When diindium pentatelluride (In2Te5) (C2/m, no. 12) is calculated with r2SCAN+D3(BJ), the cell volume per atom is 34.8 Å³ per atom. When In2Te5 (C2/c) is measured, the volume is 35.19 Å³/atom (diffraction).
When Br4 Na1 Tl1 (Cmcm, no. 63) is calculated with r2SCAN+rVV10, the me* (DOS) is 0.57 m_0, the effective DOS Nc (T = 300 K) is 1.1e+19 cm^-3, the energy difference between the first and second conduction bands is 0.18 eV, the hole effective mass is 1.7 m_0, the hole density-of-states effective mass is 3.3 m_0 and the valence band effective density of states Nv at room temperature is 1.5e+20 cm^-3.
We ran r2SCAN+U on Mn1 O8 P2 Ti1 (R3, no. 146) and found that its single-crystal elastic constant C15 is -1.3 GPa.
When Ir1 Mn2 S6 (P-1, no. 2) is calculated with r2SCAN+rVV10, the energy above the ground-state hull is 64 meV per atom, the cohesive energy per atom is 4.31 eV per atom, the theoretical density is 4.91 g/cm^3 and the formation enthalpy with spin-orbit coupling is -0.647 eV per atom.
We ran r2SCAN+rVV10 on CaB12Cl12 (C2/c) and found that its ⟨q_Bader⟩(Ca) is 1.66 e, its ⟨q_Bader⟩(B) is 0.57 e and its ⟨q_Bader⟩(Cl) is -0.71 e.
We ran DFT-PBEsol on a substitutional Al atom in gamma-iron (substitution level 1/27) (remark: doubtful) and found that its substitutional energy is -0.86 eV.
When Co2 Fe3 Ir1 Rh2 (Fmmm, no. 69) is calculated with MACE-MPA-0 (machine-learned potential), the heat of formation is 0.01 eV per atom.
We ran r2SCAN+rVV10 on NH4NbO(C2O4)2·4H2O (P21/m, no. 11) and found that its effective mass of holes in the b direction is 3.7 m_0 and its hole effective mass at 14 degrees from the crystallographic c direction is 16 m_0.
When Bi1 Hg1 Na1 Sr1 (F-43m, no. 216) (-1.5% equibiaxial strain in (001)) is calculated with hybrid DFT (HSE06), the cell volume per atom is 30.4 Å³ per atom.
When Cr4 Ga3 N3 V2 (C2/c, no. 15) is calculated with DFT (r2SCAN), the heat of formation is -0.61 eV per atom.
When Zn2TeSe (Cm) is calculated with r2SCAN+rVV10 and r2SCAN, the maximum squared thickness-shear coupling factor is 0.0 %, the maximum effective transverse piezoelectric coefficient e31,f is 0.03 C m⁻² and the highest piezoelectric harvester figure of merit is 0 GPa.
When Ag3 Np1 S8 Sc3 (R-3m, no. 166) is calculated with DFT (r2SCAN), the magnetisation μ0M is 0.11 T.